DFT results

B2PBi [R3m] by PET-OMAD-S (machine-learned potential) → lowest zone-center optical phonon frequency (negative if imaginary) 114.0 cm^-1, mean linear expansion coefficient α at 300 K 4.839 ppm/K, in-plane (⊥ c) coefficient of linear thermal expansion at 300 K 5.443 ppm/K, linear thermal expansion coefficient parallel to the c axis at 300 K 3.632 ppm/K, mode-averaged Grüneisen parameter at T = 300 K 0.867, C_p at 300 K 73.08 J/(mol K)
La8SnSb3Te4 [R-3m, #166] by r²SCAN+rVV10 → E_hull 2 meV/atom, E_coh per atom 5.14 eV atom⁻¹, density of states at the Fermi level 0.42 per eV per atom, γ_band 15.8 mJ/(mol K²), theoretical density 6.33 g/cm^3, heat of formation with spin-orbit effects included -1.658 eV atom⁻¹
NbAs [Cmcm, #63] by r2SCAN → E_hull 86 meV/atom, E_coh per atom 5.36 eV atom⁻¹, density of states at the Fermi level 0.41 per eV per atom, γ_band 1.96 mJ/(mol K²), theoretical density 8.10 g/cm^3 [measured: NbAs (I41md): Sommerfeld coefficient 0.09 mJ/(mol K²) (below 7 K, by thermal relaxation calorimetry, on three single crystals together); NbAs (tetragonal, I41md): density 7.93 g/cm³]
gamma-MgH2, starting space group Pbcn by PBEsol → lowest zone-center optical phonon frequency (negative if imaginary) 177.7 cm^-1, C_p at 300 K 35.70 J/(mol K), S(298.15 K) 31.86 J/(mol K) [measured: MgH2 (P42/mnm): heat capacity 35.4 J/(mol K) (single crystal, 298 K), standard entropy 30.63 J/(mol K) (298.15 K, adiabatic calorimetry)]
CaNbB4 [P6/mmm] by PBEsol+DMFT → Sommerfeld parameter γ 4.974 mJ/(mol K²)
Ag2Te3Se4 [C2/c, #15] by r²SCAN+rVV10 → E_hull 88 meV/atom, E_coh per atom 2.71 eV atom⁻¹, density of states at the Fermi level 0.35 per eV per atom, γ_band 7.47 mJ/(mol K²), theoretical density 6.08 g/cm^3, heat of formation with spin-orbit effects included 0.028 eV atom⁻¹
Hf2Fe2Zn [Immm] by r2SCAN → E_hull 184 meV/atom, E_coh per atom 4.77 eV atom⁻¹, density of states at the Fermi level 0.80 per eV per atom, γ_band 9.45 mJ/(mol K²), theoretical density 11.08 g/cm^3, heat of formation with spin-orbit effects included -0.073 eV atom⁻¹
CoRhNbO6 [P4_2nm, #102] by r²SCAN+U → E_hull 80 meV/atom, density of states at the Fermi level 0.07 per eV per atom, γ_band 1.44 mJ/(mol K²), theoretical density 6.29 g/cm^3
TlAg2RuF8 [P2/m] by r2SCAN → E_hull 77 meV/atom, E_coh per atom 3.46 eV atom⁻¹, density of states at the Fermi level 0.21 per eV per atom, γ_band 6.0 mJ/(mol K²), theoretical density 6.04 g/cm^3, heat of formation with spin-orbit effects included -1.684 eV atom⁻¹
WFe2 [P6_3/mmc, #194] by r2SCAN → entropy of lattice vibrations at 50 K 6.0 J/(mol K), entropy of lattice vibrations at 100 K 24.6 J/(mol K), entropy of lattice vibrations at 200 K 60.3 J/(mol K), entropy of lattice vibrations at 298 K 86.1 J/(mol K), entropy of lattice vibrations at 600 K 135.9 J/(mol K), entropy of lattice vibrations at 1000 K 173.4 J/(mol K)
TiVPtZn [F-43m] by r2SCAN → E_hull 0.0 meV/atom, E_coh per atom 4.78 eV atom⁻¹, density of states at the Fermi level 0.02 per eV per atom, γ_band 0.20 mJ/(mol K²), theoretical density 10.17 g/cm^3, heat of formation with spin-orbit effects included -0.645 eV atom⁻¹
Ce2BiI2 [R-3m, #166] by r²SCAN+rVV10 → E_hull 0.0 meV/atom, E_coh per atom 4.23 eV atom⁻¹, density of states at the Fermi level 0.78 per eV per atom, γ_band 9.25 mJ/(mol K²), theoretical density 6.30 g/cm^3, heat of formation with spin-orbit effects included -1.381 eV atom⁻¹
Sr2PdGa10 [I4/mmm, #139] by r2SCAN → E_hull 0.0 meV/atom, E_coh per atom 3.26 eV atom⁻¹, density of states at the Fermi level 0.28 per eV per atom, γ_band 8.5 mJ/(mol K²), theoretical density 6.26 g/cm^3
MnP-type NiSi [Pnma] by r²SCAN, harmonic → r2SCAN ratio of the top to the bottom of the first phonon gap (1 if gapless) 1, DFT-r2SCAN zero point energy 49.0 meV/atom, vibrational entropy S_vib at 298 K (r2SCAN) 45.0 J/(mol K) [measured: standard entropy 44.4 J/(mol K) (298 K)]
Na3GaB4O9 [P2_1/m, #11] by r2SCAN → entropy of lattice vibrations at 50 K 14 J/(mol K), entropy of lattice vibrations at 100 K 60 J/(mol K), entropy of lattice vibrations at 200 K 160 J/(mol K), entropy of lattice vibrations at 298 K 250 J/(mol K), entropy of lattice vibrations at 600 K 466 J/(mol K), entropy of lattice vibrations at 1000 K 658 J/(mol K)
γ-MoC [P-6m2, #187], biaxial ε_∥ = +3%, (10-10) plane by PBEsol+DMFT → Sommerfeld parameter γ 1.142 mJ/(mol K²) [measured: unstrained MoC (phase not stated): Sommerfeld coefficient 4.4 mJ/(mol K²) (nearly stoichiometric, composition closest to 1:1)]
NaTl3U2Te6 [C2/m] by r²SCAN+rVV10 → E_hull 0.0 meV/atom, E_coh per atom 3.74 eV atom⁻¹, density of states at the Fermi level 0.18 per eV per atom, γ_band 5.2 mJ/(mol K²), theoretical density 7.47 g/cm^3, heat of formation with spin-orbit effects included -0.777 eV atom⁻¹
Cu2GeSe3 [P31m, #157] by r2SCAN → E_hull 94 meV/atom, E_coh per atom 3.42 eV atom⁻¹, density of states at the Fermi level 0.44 per eV per atom, γ_band 6.24 mJ/(mol K²), theoretical density 5.54 g/cm^3 [measured: Cu2GeSe3 (tetragonal ZnS-type): density 5.626 g/cm³ (X-ray)]
Rh3PtCu [R3m, #160], at 2.5 GPa by PBEsol+DMFT → Sommerfeld parameter γ 18.905 mJ/(mol K²)
SiSe2 [P2_1/c, #14] by r²SCAN+rVV10 → heat capacity C_v at 50 K 24.0 J/(mol K), heat capacity C_v at 100 K 41.1 J/(mol K), heat capacity C_v at 200 K 58.5 J/(mol K), heat capacity C_v at 298 K 66.0 J/(mol K), heat capacity C_v at 600 K 72.3 J/(mol K), heat capacity C_v at 1000 K 73.8 J/(mol K)
Y2Co3Ru3Ni4 [P6/mmm, #191], SL with (m, n) = (2, 2) by PBEsol+DMFT → Sommerfeld parameter γ 79.90 mJ/(mol K²)
Ag2ReCl7 [C2/c, #15] by r²SCAN+rVV10 → E_hull 61 meV/atom, E_coh per atom 3.08 eV atom⁻¹, density of states at the Fermi level 0.30 per eV per atom, γ_band 7.0 mJ/(mol K²), theoretical density 4.19 g/cm^3, heat of formation with spin-orbit effects included -0.725 eV atom⁻¹
BiFeIrO6 [P-31c] by r2SCAN → E_hull 141 meV/atom, E_coh per atom 4.49 eV atom⁻¹, density of states at the Fermi level 0.25 per eV per atom, γ_band 5.22 mJ/(mol K²), theoretical density 8.83 g/cm^3, heat of formation with spin-orbit effects included -0.986 eV atom⁻¹
Y4CoRh3 [P4/mmm, #123] by r2SCAN → E_hull 22 meV/atom, E_coh per atom 5.37 eV atom⁻¹, density of states at the Fermi level 0.36 per eV per atom, γ_band 6.72 mJ/(mol K²), theoretical density 7.56 g/cm^3
berlinite (AlPO4) [P3121] by r²SCAN, harmonic, at constant volume → harmonic vibrational heat capacity at 298 K calculated with r2SCAN 90.0 J/(mol K) [measured: heat capacity 93.18 J/(mol K) (298.15 K, evaluated compilation)]
Sc3MgN [Pm] by r2SCAN → E_hull 61 meV/atom, E_coh per atom 4.56 eV atom⁻¹, density of states at the Fermi level 0.59 per eV per atom, γ_band 7.00 mJ/(mol K²), theoretical density 3.03 g/cm^3
Y2Ru2O7 [Fd-3m, #227] by r2SCAN → specific heat c at T = 300 K 0.439 J/g·K, electronic specific heat C_el 1 J/(mol K)
Ca2Zn4GeSi3 [P-4m2] by r2SCAN → E_hull 55 meV/atom, E_coh per atom 3.11 eV atom⁻¹, density of states at the Fermi level 0.17 per eV per atom, γ_band 4.0 mJ/(mol K²), theoretical density 4.54 g/cm^3
Fe3Al5 [P4/mmm, #123] by PBEsol+DMFT → Sommerfeld parameter γ 16.000 mJ/(mol K²)
Y4HfN5 [I4, #79] by r²SCAN, harmonic, at constant volume → harmonic vibrational heat capacity at 298 K calculated with r2SCAN 204 J/(mol K)
Pt2SeS [P-4m2, #115] by r2SCAN → heat capacity C_v at 50 K 27.2 J/(mol K), heat capacity C_v at 100 K 54.0 J/(mol K), heat capacity C_v at 200 K 80.8 J/(mol K), heat capacity C_v at 298 K 90.0 J/(mol K), heat capacity C_v at 600 K 97.2 J/(mol K), heat capacity C_v at 1000 K 98.8 J/(mol K)
CoGaAl2 [Cm, #8] by PET-MAD, harmonic, at constant volume, on a structure that the potential relaxed and DFT didn't → MLIP harmonic C_V(298 K) 88.8 J/(mol K)